Calculated properties

Experimentally, TiEuO3 (Pm-3m) has a bulk modulus of 180.9 GPa (cubic perovskite, powder, 300 K, high-pressure x-ray diffraction). At the vdW-DF3-opt2 level, cubic TiEuO3 shows a bulk elastic modulus of 189 GPa.
At the r²SCAN level, ErFe2Si2 (space group I4/mmm) shows an imaginary part of the interband dielectric function at 0.5 eV of 40, an imaginary part of the interband dielectric function at 0.75 eV of 32, an imaginary part of the interband dielectric function at 1 eV of 26, an imaginary part of the interband dielectric function at 1.25 eV of 22, an imaginary part of the interband dielectric function at 1.5 eV of 20 and an imaginary part of the interband dielectric function at 2 eV of 15.
At the r²SCAN level, La4Sn2C (space group I4/mmm) shows a free-carrier plasma frequency of 0.94 eV, an rms Fermi velocity ⟨v_F²⟩^(1/2) of 3.21 ×10⁵ m/s, a resistivity–mean free path product (ρλ) of 193 ×10⁻¹⁶ Ω m², a minimum plasma frequency of 0.88 eV, a maximum plasma frequency of 1.07 eV and a resistivity–mean free path product along the best axis of 163 ×10⁻¹⁶ Ω m².
Measurements on PdS (P42/m) find a volume of 17.08 Å³/atom (diffraction). According to HSE06, vysotskite (PdS) (space group P42/m) has an average volume per atom of 17.2 Å³ per atom.
At the HSE06, on the structure from r2SCAN+rVV10, of the electrons alone, at long wavelengths level, ordered Ga0.5Al0.5Sb (space group R3m, No. 160) shows a birefringence at the HSE06 level of 0.023 and a n_HSE06 of 3.426.
At the r²SCAN level, Sn2RuSc3LaSr (space group Pnma, No. 62) shows a net magnetic moment μ of 0.00 μB per atom.
According to r2SCAN shifted to the HSE06 gap with spin–orbit coupling, MgBi2Te4 (space group R-3m, No. 166) has an ordinary refractive index at 589 nm of 4.90 and a real part of the refractive index for E ∥ c at 589 nm of 5.77.
At the r2SCAN+rVV10 level, SnLa3Sb (space group Cmmm, No. 65) shows an occupation n_5d per La atom of 2.1, a La 5d-band center vs. E_F (occupied states) of -1.60 eV, an occupation n_4f per La atom of 0.1, a La 4f-band center vs. E_F (occupied states) of -1.25 eV, an occupation n_5s per Sn atom of 1.3 and a Sn 5s-band center vs. E_F (occupied states) of -6.88 eV.
At the r²SCAN level, CaKP3O9 (space group P-6c2, No. 188) (remark: signs depend on the cell's orientation) shows a clamped-ion electro-optic coefficient r22 of -0.03 pm/V.
At the HSE06 level, La2PtO4 (space group I4/mmm) shows a theoretical electronic band gap of 0.76 eV.
According to r²SCAN, Zn3Si (space group Pmm2, No. 25) (on the lattice of Cu3Si) has an electronic DOS in a window of about ±0.2 eV centered on the Fermi energy of 0.292 states/eV per atom and an avg. Fermi velocity v_F of 11.16 10⁵ m/s.
At the r2SCAN with spin–orbit coupling level, CB electrons in Nb4Ba5O15 (space group P-3m1, No. 164) shows a thermopower at 300 K for a doping level of 1e+18 cm⁻³ of -569 μV K⁻¹, a thermopower at 300 K for a doping level of 1e+19 cm⁻³ of -373 μV K⁻¹, a thermopower at 300 K for a doping level of 1e+20 cm⁻³ of -200 μV K⁻¹ and a thermopower at 300 K for a doping level of 1e+21 cm⁻³ of -111 μV K⁻¹.
According to r²SCAN, SnAg2Sc (space group Pmmn, No. 59) has an imaginary part of the interband dielectric function at 0.5 eV of 32, an imaginary part of the interband dielectric function at 0.75 eV of 40, an imaginary part of the interband dielectric function at 1 eV of 38, an imaginary part of the interband dielectric function at 1.25 eV of 31, an imaginary part of the interband dielectric function at 1.5 eV of 23 and an imaginary part of the interband dielectric function at 2 eV of 19.
According to PBEsol, a neutral Al vacancy in Sc3AgAl3Ge2 (space group P31m) (27-atom cell, from the pure elements) has an E_f of 0.97 eV.
At the PBEsol level, Al3IrRu4Ti2 (space group P4mm, No. 99) shows an electronic DOS in a window of about ±0.2 eV centered on the Fermi energy of 0.473 states/eV per atom, a polycrystalline shear modulus in the Voigt-Reuss-Hill approximation of 116.8 GPa, a modulus of elasticity (Hill average) of 299.9 GPa, a C11 of 403.4 GPa, a C12 of 140.3 GPa and a C13 of 149.4 GPa.
According to r²SCAN, TaPd2Zn (space group P4/mmm) has a bare conduction-electron plasma energy E_p of 5.90 eV, an unscreened plasma energy (minimum over polarisation directions) of 5.75 eV, an energy of the lowest plasmon mode of 12.44 eV, a −ε′/ε″ (633 nm) of 0.38, a total solar absorptance of an opaque surface of 37 % and a visible light transmittance of a 10 nm film of 26 %.
At the r²SCAN level, RuNaO3 (space group R-3, No. 148) shows an electron mass parallel to the c-axis of 4.0 mₑ.
According to r²SCAN, Ga4Nb5 (space group P63/mcm, No. 193) has an average Nb vibrational frequency ω_av of 176 cm⁻¹ and an average Ga vibrational frequency ω_av of 189 cm⁻¹.
At the r2SCAN+U shifted to the HSE06 gap level, TiMnLaSrO6 (space group Pc, No. 7) shows a refractive index at 589 nm at 51° to the c axis of 2.29, a n_b(589 nm) of 2.37 and a refractive index for 589 nm light polarised at an angle of 15° to the a-axis of 2.38.
At the r2SCAN+U level, AgV2O10P2 (space group P21/c, No. 14) shows an electron mass parallel to the c-axis of 8.6 mₑ and an electron effective mass along b of 20 mₑ.
At the HSE06 level, a Sn vacancy defect in a-Sn33.33O66.67 (mean over sites) (remark: this method missed its lab check; a learned potential made the glass; often inside a band) shows an E_t − E_V, vertical transition -3 → -4 of 3.49 eV and an E_C − E_t, vertical transition -3 → -4 of -1.19 eV.
According to r²SCAN, PdFe3Sb8 (space group P2/m, No. 10) has an elastic stiffness constant C46 of -5.2 GPa.
At the r²SCAN level, Pd2La2Ge (space group C2/c, No. 15) shows a volume-normalised absorption cross-section of a small spherical particle in water over 400–700 nm of 16 μm²/μm³ and a volume-normalised absorption cross-section of a small spherical particle in water over 700–1350 nm of 4.5 μm²/μm³.
At the r2SCAN+U level, NiCu2O4 (space group I41/a, No. 88) shows a m* of holes parallel to the (001) plane of 5.1 mₑ and a hole effective mass along c of 31 mₑ.
Measurements on Rh (Fm-3m) find a band gap of 0 eV (a metal, no gap). At the rev-vdW-DF2 level, Rh (space group R-3m, No. 166) shows a theoretical electronic band gap of 0.00 eV.
According to r²SCAN, SnNa2H6 (space group Fm-3m, No. 225) has a hole effective mass (harmonic mean over directions) of 0.680 mₑ.
At the r2SCAN+rVV10 level, AuSrBaSb (space group F-43m, No. 216) shows an occupation n_5p per Ba atom of 6.0, a centroid of the occupied Ba 5p PDOS (E_VBM = 0) of -13.53 eV, an occupation n_5d per Au atom of 9.9, a centroid of the occupied Au 5d PDOS (E_VBM = 0) of -3.71 eV, an occupation n_5s per Sb atom of 1.8 and a centroid of the occupied Sb 5s PDOS (E_VBM = 0) of -8.30 eV.
At the SevenNet-0 (machine-learned potential) level, RhRuFeGe (space group F-43m, No. 216) (remark: without LO-TO splitting) shows an ω_max(Γ) of 216 cm⁻¹.
At the r²SCAN level, NiAs-type BeTe (space group P63/mmc) (at 10 GPa) shows a volumetric strain of -10.86 %.
According to r²SCAN, PtNb3N (space group Cmcm, No. 63) has an optical dielectric constant (real part, 633 nm) of 0.64 and an ε_2 at 633 nm of 31.
At the HSE06 level, FeCoCuF6 (space group P42nm, No. 102) shows a theoretical electronic band gap of 1.32 eV.
According to r2SCAN+rVV10, the (10-11) surface of Cu3HgS8 (space group R-3) has a surface energy per unit area of 0.46 J/m².